Formula	Symmetry	Case	Theory	Atomic volume [Å^3/atom]	measured
orthorhombic intermetallic HfTi2Ga4	Immm	-	SG4	16.1	-
ScHf3ZrC2N3	Cmmm	-	r²SCAN	12.0	-
tetragonal intermetallic Ti2Co2Ag	P4/mbm	-	r²SCAN	13.9	-
Ti8PtCu3	P4/mmm	-	r²SCAN	15.4	-
tetragonal intermetallic Mg6PdIn3	P4/mmm	-	r2SCAN+rVV10	20.8	-
SrLa4In5	P4/mmm	-	r²SCAN	31.5	-
rhombohedral Sr3VPO8	R3m	-	PET-OMAD-S (machine-learned potential)	13.2	-
rhombohedral Cr5Al2CN2	R-3m	ferromagnetic order	PBEsol	10.3	-
orthorhombic intermetallic Hf2ZrGa3Al6	Fmmm	-	PBEsol	17.0	-
YGe	Pnma	-	r²SCAN	22.7	-
cubic intermetallic NiAl	P213	-	LDA	11.7	NiAl (Pm-3m): volume = 11.96 Å³/atom (diffraction)
monoclinic Sr2Np2O7 (strontium neptunium oxide)	P21/m	-	r2SCAN+U	15.6	-
rhombohedral MgCdS2 (magnesium cadmium sulfide)	R3m	-	PET-MAD-S 1.6+D3(BJ) (machine-learned potential)	23.6	-
Al3GaSb2Bi2	Fmm2	-3% uniaxial strain along [010]	PBEsol+D3(BJ)	28.9	-
CrVO4-type VPO4	-	-	r2SCAN+U	10.8	volume = 10.65 Å³/atom (diffraction)
Ba3Hf2PbO9	P-3m1	-	PBEsol	14.7	-